BN (space group Fmm2), +6.75% shear strain between [001] and [100]
functional: r2SCAN+rVV10
calculated electronic band gap: 3.9 eV
observed: unstrained BN (hexagonal, P63/mmc): band gap = 5.9 eV

Ti6Ni2N (space group C2/m, #12)
functional: HSE
calculated electronic band gap: 0.0 eV

PtS (space group P42/mmc), at 6 GPa
functional: WC
calculated electronic band gap: 0.5 eV
observed: PtS (P42/mmc) at ambient pressure: optical gap = 0.8 eV (298 K)

wolframite-type MgWO4 (space group P2/c), on the r2SCAN structure
functional: G0W0@HSE06
calculated electronic band gap: 5.7 eV
observed: band gap = 4.06 eV (wolframite, direct, optical absorption)

NaDyTe2 (space group R-3m, #166)
functional: HSE
remark: 4f levels left out
calculated electronic band gap: 1.8 eV

Hf3Pd4Ge2Si2 (space group Immm, #71)
functional: r²SCAN
calculated electronic band gap: 0.0 eV

aluminum tantalate (AlTaO4) (space group P2/c, #13)
functional: HSE
calculated electronic band gap: 5.2 eV

Ta2MoS4Se2 (space group P-6m2, #187), (0001) in-plane biaxial strain of -1.5%
functional: rev-vdW-DF2
calculated electronic band gap: 0.0 eV

Ag4GaSn (space group Imma)
functional: r²SCAN
calculated electronic band gap: 0.0 eV

Mg4TeSe2S (space group P-4m2, #115)
functional: GW (G0W0@r2SCAN)
calculated electronic band gap: 3.8 eV

Ca2IrCuGa (space group Imm2, #44)
functional: r²SCAN
calculated electronic band gap: 0.0 eV

Sc5Co4Cu (space group P4/mmm, #123)
functional: r²SCAN
calculated electronic band gap: 0.0 eV

MoPt2-type VNi2, shear strain of +4.5% between the [010] and [100] directions
functional: MS-PBEl
calculated electronic band gap: 0.0 eV

BaCu2O2 (space group I41/amd)
functional: HSE
calculated electronic band gap: 2.7 eV

ZnAlON (space group Pca2_1, #29)
functional: DD-RSH-CAM with spin-orbit coupling
calculated electronic band gap: 4.7 eV

Sr3AsBr3 (space group Pm-3m, #221)
functional: r2SCAN+SOC
calculated electronic band gap: 1.8 eV

PbTa2V2O11 (space group R-3m, #166)
functional: HSE
calculated electronic band gap: 4.1 eV
observed: PbTa2V2O11 (Cm): band gap = 2.24 eV (powder, UV-vis diffuse reflectance)

Hf2NbVN4 (space group P-1, #2), P-1 ordering, 80% unlike pairs
functional: mBEEF
calculated electronic band gap: 0.0 eV

Cu2CdGeO4 (space group Pmn2_1, #31)
functional: HSE
calculated electronic band gap: 0.7 eV

potassium nitrite (KNO2) (space group P2_1/c, #14)
functional: r²SCAN
calculated electronic band gap: 3.0 eV

In3PSb2 (space group P4/mmm, #123)
functional: HSE
calculated electronic band gap: 0.0 eV

Ca9Sn3Si4O16I8 (space group P1)
functional: HSE
calculated electronic band gap: 4.4 eV

Ba3RuO7 (space group P4/mbm)
functional: HSE
calculated electronic band gap: 0.4 eV

InSbSe2 (space group R-3m, #166), (10-10) surface, film thickness 9.6 Å
functional: HSE
calculated electronic band gap: 0.5 eV

Cs2HfCl4Br2 (space group C2/m, #12), (100) in-plane biaxial strain of +1%
functional: M11
calculated electronic band gap: 10.2 eV

La3AgSnSe7 (space group P6_3, #173)
functional: HSE
calculated electronic band gap: 2.2 eV

PbHg2SeTe2 (space group P3m1, #156)
functional: HSE
calculated electronic band gap: 0.4 eV

WAuNi2 (space group I-4m2, #119)
functional: r²SCAN
calculated electronic band gap: 0.0 eV

YScCSe (space group R3m, #160)
functional: HSE
calculated electronic band gap: 0.7 eV

RbTlPtF6 (space group P312, #149)
functional: HSE
calculated electronic band gap: 4.1 eV

rhombohedral Al4C3 (space group R-3m), +2.25% shear strain between [0001] and [11-20]
functional: DD-RSH-CAM
calculated electronic band gap: 2.3 eV
observed: unstrained Al4C3 (R-3m): band gap = 3.0 eV (approximate value)

Tl4SmDy3S8 (space group R-3m, #166)
functional: HSE
remark: 4f levels left out
calculated electronic band gap: 2.0 eV